Formula & Symmetry & System & Method & Mean atomic volume [Å³/atom] & experiment \\
\hline
Zr$_{3}$Rh$_{4}$Ni & P4/mmm & - & PET-OMat-S (machine-learned potential) & 16.5 & - \\
CsK$_{4}$CuO$_{2}$Se & P4/mmm & uniaxially strained by +0.75% along [001] & DFT (PBEsol) & 28.5 & - \\
Ca4Rh & Cmce & - & r²SCAN+rVV10 & 35.1 & - \\
Sc$_{2}$Rh$_{3}$Si$_{5}$ & C2/c & - & r2SCAN meta-GGA & 15.4 & - \\
BaNiSn$_{3}$ & Pmn2$_{1}$ & - & r2SCAN meta-GGA & 27.2 & - \\
CaScAgTe3 & Cmcm & - & r2SCAN meta-GGA & 28.2 & - \\
C7H8N4S & P21 & at 1 GPa & rVV10 & 9.4 & C7H8N4S (P21) at ambient pressure: volume 10.49 Å³/atom (296 K, diffraction) \\
FrFe2Se3 & Cmcm & - & r²SCAN+rVV10 & 28.3 & - \\
LiAg2TaSe4 & I-4 & -1.5% uniaxial strain along [100] & r2SCAN meta-GGA & 26.0 & - \\
CsYZnSe$_{3}$ & Cmcm & - & HSE06+D3 & 28.4 & volume 29.82 Å³/atom (153 K, diffraction) \\
usovite-type Ba$_{2}$CaCuFe$_{2}$F$_{14}$ & - & - & r²SCAN+U & 13.7 & volume 13.65 Å³/atom (diffraction) \\
NaCu$_{3}$SSe & P3m1 & - & r2SCAN meta-GGA & 21.7 & - \\
SrRhIrGe$_{2}$ & I$\bar{4}$m2 & biaxially strained by +1% in the (110) plane & PET-MAD-S 1.6 (machine-learned potential) & 19.5 & - \\
Ba$_{3}$Ge$_{2}$Si$_{2}$ & Immm & external pressure of 4.5 GPa & r2SCAN meta-GGA & 26.8 & - \\
GaAl2P2N & Imm2 & - & PET-OMAD-S+D3(BJ) (machine-learned potential) & 16.3 & - \\
TiSn$_{2}$Se$_{6}$ & P$\bar{3}$1m & - & rVV10 & 25.7 & - \\